{"compound": "AgZnInSe3", "space_group": "Cm", "method": "r²SCAN+rVV10", "volume [Å³ per atom]": 25.8}
{"compound": "trigonal Nb4W5", "space_group": "#164", "method": "DFT-PBEsol", "lowest optical phonon at the zone centre (negative if imaginary) [cm⁻¹]": 109.8}
{"compound": "C4H8Li2O8", "space_group": "P-1", "system": "C vacancy, site 2i at 0.38 0.84 0.17", "method": "DFT-HSE06", "remark": "further charges may be stable", "transition level above valence band (+2/0) [eV]": 1.73, "transition level below conduction band (+2/0) [eV]": 4.72, "transition level above valence band (0/-2) [eV]": 5.18, "transition level below conduction band (0/-2) [eV]": 1.27}
{"compound": "Co4PtGa5", "space_group": "P4/mmm", "method": "DFT-r2SCAN", "bulk modulus [GPa]": 187}
{"compound": "tetragonal O5PdRaY2", "space_group": "#127", "method": "DFT-r2SCAN", "volume [Å³ per atom]": 14.2}
{"compound": "monoclinic AsLa2Pd6", "space_group": "#12", "method": "DFT-r2SCAN", "electrons per atom (filled shells, As 4s)": 1.5, "band centre from the Fermi level (filled shells, As 4s) [eV]": -11.88, "electrons per atom (filled shells, As 4p)": 3.5, "band centre from the Fermi level (filled shells, As 4p) [eV]": -4.11}
{"compound": "tetragonal GeNiTa", "space_group": "#129", "method": "DFT-r2SCAN", "nearest neighbours (Ni–Ge) [Å]": 2.36, "nearest neighbours (Ta–Ge) [Å]": 2.65}
{"compound": "K4LaNp3Te8", "space_group": "R-3m", "method": "r²SCAN+rVV10", "calculated band gap [eV]": 1.02}
{"compound": "rhombohedral graphite (carbon)", "system": "pressure: 1.5 GPa", "method": "GFN1-xTB (tight binding)", "lowest optical phonon at the zone centre (negative if imaginary) [cm⁻¹]": 760.2}
{"compound": "Sr3Ga2", "space_group": "C2/c", "method": "DFT-r2SCAN", "permittivity at 633 nm (ε1)": -5.7, "permittivity at 633 nm (ε2)": 12}
{"compound": "tetragonal Cs2I5In", "space_group": "#107", "method": "r²SCAN+rVV10", "hole mass (in the ab plane) [m_e]": 1.4, "hole mass (along c) [m_e]": 3.1}
{"compound": "a-Ge33.33O66.67 (at.%)", "system": "Zr(Ge)", "method": "DFT-HSE06", "remark": "this method failed its lab check; a learned potential made the glass", "standard deviation over sites of the transition level above valence band (+1/0) [eV]": 0.28}
{"compound": "tetragonal Ni3Pt4Ta", "space_group": "#139", "method": "DFT-r2SCAN", "mean Bader basin volume (Ta) [Å³]": 11.5, "mean Bader basin volume (Ni) [Å³]": 10.5, "mean Bader basin volume (Pt) [Å³]": 16.9}
{"compound": "CsAlP2SeS6", "space_group": "C2", "method": "r²SCAN+rVV10", "field gradient Vzz (Cs) [×10²¹ V/m²]": 6.52, "field gradient's asymmetry (Cs)": 0.72, "quadrupole coupling size (Cs) [MHz]": 0.541, "highest NQR line (Cs) [MHz]": 0.110, "field gradient Vzz (Al) [×10²¹ V/m²]": -0.60, "field gradient's asymmetry (Al)": 0.31}
{"compound": "rhombohedral I6In2MgSr", "space_group": "#146", "method": "r²SCAN+rVV10", "field gradient Vzz (Sr) [×10²¹ V/m²]": 1.28, "field gradient's asymmetry (Sr)": 0.00, "quadrupole coupling size (Sr) [MHz]": 9.46, "highest NQR line (Sr) [MHz]": 1.58, "field gradient Vzz (Mg) [×10²¹ V/m²]": 0.07, "field gradient's asymmetry (Mg)": 0.00}
{"compound": "trigonal CrF6LiMg", "space_group": "#163", "method": "DFT-HSE06", "sizes of the largest moments within atomic spheres (Cr) [μB]": 2.43}
{"compound": "CsMnI3", "space_group": "P63/mmc", "method": "r²SCAN+U+rVV10", "shear modulus [GPa]": 5.4, "Young's modulus [GPa]": 14.5, "Poisson ratio": 0.35, "density [g/cm³]": 4.76, "hydrostatic bulk modulus [GPa]": 15.6, "universal anisotropy index": 6.8}
{"compound": "monoclinic CoCu3O16P4", "space_group": "#6", "method": "DFT-HSE06", "calculated least direct gap [eV]": 1.26}
{"compound": "orthorhombic calcium manganite", "space_group": "#62", "method": "Boltzmann equation in r²SCAN+U", "remark": "without scattering by spins", "ratio of the best direction's lattice thermal conductivity to the worst's at 300 K by the Boltzmann equation in r2SCAN+U": 1.05, "lattice thermal conductivity in its worst direction at 300 K by the Boltzmann equation in r2SCAN+U [W/(m K)]": 8.48, "mean lattice thermal conductivity at 300 K by the Boltzmann equation in r2SCAN+U [W/(m K)]": 8.76, "mean lattice thermal conductivity in r2SCAN+U at 300 K in grains of 20 nm [W/(m K)]": 4.12, "measured": "thermal conductivity = 3.5 W/(m K) (polycrystal, 295 K)"}
{"compound": "CaLaMg2Ni", "space_group": "P4/mmm", "method": "DFT-r2SCAN", "mean Bader basin volume (Ca) [Å³]": 21.1, "mean Bader basin volume (La) [Å³]": 30.7, "mean Bader basin volume (Mg) [Å³]": 19.4, "mean Bader basin volume (Ni) [Å³]": 46.4}
{"compound": "trigonal BiNp2O9Tl3", "space_group": "#164", "method": "DFT-r2SCAN", "energy above hull [meV/atom]": 34, "cohesive energy [eV/atom]": 4.95, "density [g/cm³]": 9.79, "formation energy with spin-orbit coupling [eV/atom]": -2.053}
{"compound": "orthorhombic InLa2Ni9", "space_group": "#65", "method": "r²SCAN+SOC", "orbital moments (spins along c, La) [μB]": -0.003}
{"compound": "ThSn2", "space_group": "Cmcm", "method": "DFT-r2SCAN", "states at Fermi level with spin-orbit coupling [per eV per atom]": 0.33}
{"compound": "Ti2NbRh3", "space_group": "P4/mmm", "method": "DFT-r2SCAN", "permittivity at 633 nm (ε1)": 0.02, "permittivity at 633 nm (ε2)": 26}
{"compound": "monoclinic S2SeY2", "space_group": "#12", "method": "DFT-HSE06", "formation energy [eV per atom]": -2.26}
{"compound": "crystalline Zr3AlC4 in contact with a-ZrO2", "method": "r²SCAN with HSE06 band edges", "remark": "a learned potential made the glass; doubtful", "hole barrier [eV]": 4.205}
{"compound": "Mg2Pt6B", "space_group": "Fm-3m", "method": "PET-MAD-S 1.6 (machine-learned potential)", "remark": "without LO-TO splitting", "highest zone-center phonon [cm⁻¹]": 649}
{"compound": "Zn2P4O12·8H2O", "space_group": "P-1", "method": "DFT-r2SCAN", "elastic constant (C44) [GPa]": 14.2, "elastic constant (C55) [GPa]": 21.1, "elastic constant (C66) [GPa]": 20.2, "elastic constant (C14) [GPa]": -0.1, "elastic constant (C15) [GPa]": -5.4, "elastic constant (C16) [GPa]": -6.9}
{"compound": "Na2CuAuF8", "space_group": "P-1", "method": "DFT-r2SCAN", "energy above hull [meV/atom]": 35, "cohesive energy [eV/atom]": 3.37, "density [g/cm³]": 4.60, "formation energy with spin-orbit coupling [eV/atom]": -2.009}
{"compound": "monoclinic MoTi3V", "space_group": "#11", "method": "DFT-r2SCAN", "volume [Å³ per atom]": 16.2}
{"compound": "GdSb2O4Cl", "space_group": "P4/mmm", "method": "DFT-PBEsol", "shear modulus (Hill average) [GPa]": 44.43, "Young's modulus (Hill average) [GPa]": 113.6, "elastic constant C11 [GPa]": 190.0, "elastic constant C12 [GPa]": 100.9, "elastic constant C13 [GPa]": 36.45, "elastic constant C33 [GPa]": 104.2}
{"compound": "triclinic N2OZr2", "space_group": "#1", "method": "DFT-HSE06", "calculated band gap [eV]": 2.82}